We ran MACE-MPA-0 (machine-learned potential) on C substituting for O (site 1 of 2) in Zr4O [R-3] (1 in 6) and found that its ΔE_sub is 4.09 eV. When W3MoS8 [P-6m2] is calculated with r²SCAN + spin-orbit coupling (remark: The undoped crystal's own electrons and holes change the coefficient by 10 μV/K or more up to 10¹⁸ per cm³ at 900 K, and the second set's often at heavier doping and lower temperature too. Those values hang on the gap, and on giving electrons and holes the same relaxation time. r2SCAN usually makes a gap too narrow), the σa/τ (undoped, 600 K) is 0.00078 ×10¹⁸ per Ω m s and the σa/τ (undoped, 900 K) is 0.029 ×10¹⁸ per Ω m s. When the (010) surface plane of BaLa2NiO5 [Immm, orthorhombic] (top layer 2 O, then BaLa2NiO) is calculated with r²SCAN+U, the vertical relaxation of surface oxygen (negative towards the centre of the slab) is -0.62 Å. When SrCoO3 [C2/c, monoclinic] is calculated with HSE06, the calculated smallest direct band-gap energy Eg,dir is 2.92 eV. When Co2NiCuN [P4/mmm, tetragonal] is calculated with r²SCAN, the nearest-neighbour Co–N distance is 1.86 Å, the nearest-neighbour Ni–N distance is 1.87 Å and the nearest-neighbour Ni–Cu distance is 2.63 Å. We ran r²SCAN on Ta4Au [Fmmm, orthorhombic] ((010) biaxial strain, ε = -1%) (remark: without LO-TO splitting) and found that its highest-frequency Γ mode without LO–TO splitting is 170 cm-1. When NaPr2(SO4)2F3 [C2/c, monoclinic] is calculated with r²SCAN, the second-order elastic constant C11 is 142 GPa, the second-order elastic constant C12 is 47.9 GPa, the second-order elastic constant C13 is 67.6 GPa, the second-order elastic constant C22 is 173 GPa, the second-order elastic constant C23 is 70.0 GPa and the second-order elastic constant C33 is 152 GPa. We ran r²SCAN on melilite-type Y2Be2SiO7 (T/K = 600) and found that its κ_lat is 4.1 W m⁻¹ K⁻¹, its isotopically pure lattice thermal conductivity is 4.1 W m⁻¹ K⁻¹, its lattice thermal conductivity at a crystallite size of 100 nm is 3.2 W m⁻¹ K⁻¹, its lattice thermal diffusivity (D_lat) is 1.2 mm²/s, its isochoric heat capacity per unit volume is 3.44 MJ/(m³ K) and its anharmonic phonon linewidth as a percentage of phonon frequency (weighted by heat capacity) is 3.4. When Ta2GaC (0001) (P63/mmc)/Li3N (10-10) (P6/mmm) is calculated with r²SCAN+rVV10 (remark: this method failed a lab check: work of separation), the work of separation W_sep is 2.09 J/m². When Na3Sr2PaS6 [C2/m, monoclinic] is calculated with r²SCAN+rVV10, the VB1–VB2 splitting is 0.16 eV. We ran PBEsol on MgCd2HgS4 [I-42m, tetragonal] (remark: doubtful) and found that its average ε∞ is 6.305, its in-plane (⊥ c) lattice thermal conductivity at 300 K is 3.262 W m⁻¹ K⁻¹ and its static refractive index n(0) averaged over directions is 2.511. We ran isotropic Eliashberg theory in r²SCAN on La4Ni3Sn4 [R3, rhombohedral] and found that its superconducting critical temperature Tc (isotropic Migdal–Eliashberg, r2SCAN) is 3.8 K. We ran r²SCAN on SrMg10Ag2 [Fmmm, orthorhombic] and found that its second-order elastic constant C44 is 35.3 GPa, its second-order elastic constant C55 is 11.2 GPa and its second-order elastic constant C66 is 18.6 GPa. When wurtzite CdO [P63mc, hexagonal] is calculated with PBEsol, the average volume per atom is 16.3 A^3/atom. Experiment gives CdO (Fm-3m) a volume of 12.95 Å³/atom (diffraction). We ran r²SCAN on MnPdAu2 [I-4m2, tetragonal] (remark: metallic, and in good metals electrons carry most of the heat) and found that its B/G is 3.11, its longitudinal sound velocity is 3.87 km s⁻¹, its shear sound velocity is 1.84 km s⁻¹, its average sound velocity is 2.06 km s⁻¹, its Debye temperature θD is 243 K and its κph,min is 0.66 W m⁻¹ K⁻¹. We ran r²SCAN on MgPt5Te [P4/mmm, tetragonal] and found that its zz component of the Mg electric-field-gradient tensor in its principal axis system is -0.19 ×10²¹ V/m², its ηQ(Mg) is 0.00, its magnitude of e²qQ/h at the Mg site is 0.913 MHz, its highest nuclear quadrupole resonance frequency of magnesium is 0.274 MHz, its zz component of the Te electric-field-gradient tensor in its principal axis system is 3.35 ×10²¹ V/m² and its ηQ(Te) is 0.00. When melt-quenched amorphous (ZrO2)0.404(HfO2)0.295(TiO2)0.208(La2O3)0.093 is calculated with r²SCAN+rVV10 (remark: a learned potential made the glass), the density is 6.45 g/cc. We ran HSE03 on the neutral point defect Vac_O (site 1 of 2) in Ti2VO6 [P42/mnm, tetragonal] (calculated in a cell of 36 atoms) and found that its calculated E_LUMO − E_HOMO is 0.676 eV, its cell spin magnetic moment is 6 μB and its maximum spin magnetic moment on a single atom is 1.438 μB. When Al3P2As [I-4m2, tetragonal] ((001) biaxial strain, ε = +1%) is calculated with PBEsol, the lowest zone-center optical phonon frequency (negative if imaginary) is 103.2 cm-1, the direction-averaged lattice contribution to the thermal conductivity at 300 K is 42.59 W m⁻¹ K⁻¹, the in-plane (⊥ c) lattice thermal conductivity at 300 K is 48.62 W m⁻¹ K⁻¹ and the isotropic average of the lattice thermal conductivity tensor at 300 K in the absence of isotopic disorder is 42.59 W m⁻¹ K⁻¹. We ran HSE06 on interstitial H in Zn4BeS5 [I-4m2] and found that its (-/+) charge transition level above the VBM is 2.21 eV and its (-/+) charge transition level below the CBM is 1.54 eV. We ran r²SCAN+rVV10 on the (100) surface plane of Li2SrSiSe4 [I-42m, tetragonal] and found that its surface ionization potential (IP) is 6.26 eV. When Na17Al5O16 [Cm] is calculated with r²SCAN, the energy above the hull (EAH) is 0.0 meV per atom, the cohesive energy per atom is 4.32 eV atom⁻¹ and the density is 2.58 g/cc. We ran r²SCAN+U on Na3Fe2SbO6 [C2/m, monoclinic] and found that its Fe 3d electron count per atom (filled states) is 6.2, its Fe 3d-band center vs. VBM (occupied states) is -3.36 eV, its Sb 5s electron count per atom (filled states) is 0.7, its Sb 5s-band center vs. VBM (occupied states) is -9.06 eV, its Sb 5p electron count per atom (filled states) is 1.1 and its Sb 5p-band center vs. VBM (occupied states) is -5.94 eV. When WOF3 [C2/m, monoclinic] is calculated with r²SCAN+U+rVV10, the zz component of the W electric-field-gradient tensor in its principal axis system is 23.8 ×10²¹ V/m² and the ηQ(W) is 0.08.